First-principles data

NaLuMgSe3 in #160 was studied in r²SCAN+rVV10, where its formation energy per atom equals -1.75 eV atom⁻¹.
A freestanding sheet of ordered GaTe0.5Se0.5 in #160 (1 layer) was studied in PET-MAD-S 1.6+D3(BJ) (machine-learned potential), where its cleavage energy equals 0.30 J m⁻².
VNiP in #189 was studied in PBEsol, at 300 K with vibrations, where its vibrationally corrected PBEsol equilibrium volume at 300 K equals 11.43 Å³ per atom.
Within LDA, Bi substituting for Mo (site 1 of 2) in MoN in P63/mmc (1 in 16) is found to have a unit-cell parameter a of 2.855 Å, a cell length c of 11.35 Å, a ⟨d⟩ from the doped site to its 6 NNs of 2.356 Å and a relative change in volume per atom of 3.757 %.
KMgInSb2 in Pnma was studied in HSE06, where its calculated bandgap energy equals 0.60 eV.
Within PBE, NpRh3Sn2 in #191 is found to have a calculated bandgap energy of 0.00 eV.
Within HSE06, InI in #221 is found to have a calculated smallest direct band-gap energy Eg,dir of 1.57 eV.
LuV2Ga4 in #139 was studied in r2SCAN, where its bulk elastic modulus equals 129 GPa.
O3-NaRhO2 in #166 (+3% biaxial strain in the (0001) plane) was studied in HSE06@PBE, where its calculated direct band gap equals 3.185 eV. Experiment gives unstrained NaRhO2 (R-3m) a band gap of 1.8 eV (298 K, UV-vis diffuse reflectance).
Within PBEsol, AlBN2 in #156 (-1.5% uniaxial strain along [1-100]) is found to have a unit-cell parameter a of 2.822 Å, a cell length c of 4.672 Å, a theoretical density of 3.357 g/cc, a nearest-neighbor distance averaged over all atoms of 1.631 Å, a shortest N–X distance (X in the first shell) of 1.518 Å and a maximum first-shell bond length around nitrogen of 1.889 Å.
Within r2SCAN, Mg2CoH6 in #225 is found to have a theoretical density of 2.95 g/cc, a cohesion energy of 2.70 eV atom⁻¹ and an electronic DOS g(EF) of 0.12 per eV per atom.
Within r2SCAN, PtBe in #123 is found to have a r2SCAN square-wire resistivity ρ (w = 8 nm, T = 300 K) of 15.3 μΩ·cm.
Within r2SCAN, WReB4 in #187 is found to have a theoretical density of 12.31 g/cc, an E_hull (compound itself excluded from the hull) of 18 meV per atom, a cohesion energy of 7.11 eV atom⁻¹ and an electronic DOS g(EF) of 0.26 per eV per atom.
Within HSE06@PBE, cubic Li3Sb (-1.6% biaxial strain in the (001) plane) is found to have a calculated bandgap energy of 1.14 eV. When unstrained Li3Sb (β, Fm-3m) is measured, the band gap is 1.25 eV.
Li5MnN4 in Pmmn (compare: mixture) was studied in PBEsol, where its volume calculated with the PBEsol functional equals 9.72 Å³ per atom and its PBEsol formation energy equals -0.580 eV atom⁻¹.
inverse perovskite LiBaF3 was studied in r²SCAN+rVV10, where its theoretical density equals 5.38 g/cc, its E_hull (compound itself excluded from the hull) equals -38 meV per atom and its cohesion energy equals 5.15 eV atom⁻¹. Experimentally, it has a density of 5.24 g/cm³ (single crystal).
Within r2SCAN, Li6Cu5CoO12 in #12 is found to have a mean atomic volume of 9.3 Å³ per atom.
YMgGe in P63/mmc was studied in PBEsol, where its lowest zone-center optical phonon frequency (negative if imaginary) equals 74.38 cm⁻¹.
Within r2SCAN, Hf2ZrGeO8 in #121 is found to have a calculated bandgap energy of 4.81 eV.
Within PBE+D3(BJ), a sheet of TiVP2S6 in C2 (1 layer) (remark: doubtful) is found to have a cleavage energy of 0.42 J m⁻².
Within PET-MAD-S 1.6+D3(BJ) (machine-learned potential), zinc-blende CdTe in #216 is found to have a mean atomic volume of 34.5 Å³ per atom. In the lab, CdTe (F-43m) shows a volume of 34.01 Å³/atom (diffraction).
Within HSE06, BiSeBr in #62 is found to have a calculated smallest direct band-gap energy Eg,dir of 2.37 eV. As measured, BiSeBr (Pnma) has a smallest direct gap of 1.54 eV (film, room-temperature photoluminescence peak).
BaHgTe2 in #140 was studied in HSE06, where its formation energy per atom equals -1.10 eV atom⁻¹.
PrLuTe3 in #63 was studied in PBE, where its theoretical density equals 7.07 g/cc and its E_hull (compound itself excluded from the hull) equals 10 meV per atom.